DFT results

At the r²SCAN shifted to the HSE06 gap level, LaTiSe3 (lanthanum titanium selenide) (#62) shows a calculated onset above band gap of 0.03 eV, an onset of direct absorption at 10 per μm of 1.94 eV, a direct absorption at 589 nm of 16 per μm and an efficiency of an ideal solar cell 0.5 μm thick by direct absorption of 31.4 %.

According to r²SCAN, Y2Zn3Ge4 (Cmce) has a calculated band gap of 0.00 eV.

At the r²SCAN level, Y3Ga2Ge3 (yttrium gallium germanide) (#108) shows an interband ε2 (3 eV) of 18 and an interband ε2 (5 eV) of 8.9.

According to r²SCAN, YPS (Pnma) has a rms displacement along one axis at 298 K (Y) of 0.074 Å, a rms displacement along one axis at 298 K (P) of 0.083 Å and a rms displacement along one axis at 298 K (S) of 0.075 Å.

According to r²SCAN, CuCr5S8 (copper chromium sulfide) (#216) has a reflectance (450 nm) of 34 %, a reflectance (550 nm) of 32 %, a reflectance (633 nm) of 31 % and a reflectance (650 nm) of 30 %.

At the PBE0 level, In5P2As3 (I-4m2) shows a calculated band gap of 1.28 eV. Experimentally, In5P2As3 (alloy, F-43m) has a band gap of 0.79 eV (film, 77 K, photoluminescence).

At the HSE level, Cu2ZnSiSe3S (#8) shows a calculated least direct gap of 1.78 eV and a calculated band gap with spin-orbit coupling of 1.76 eV.

According to r²SCAN+rVV10, Cr(110) on Ti-ended PbTiO3(100) (tetragonal perovskite structure) (remark: this method failed a lab check: a work of adhesion's change between two substrates) has a work of separation of 1.91 J/m², a work of adhesion (at most twice the metal's surface energy) of 1.91 J/m² and a contact angle of 113 degrees.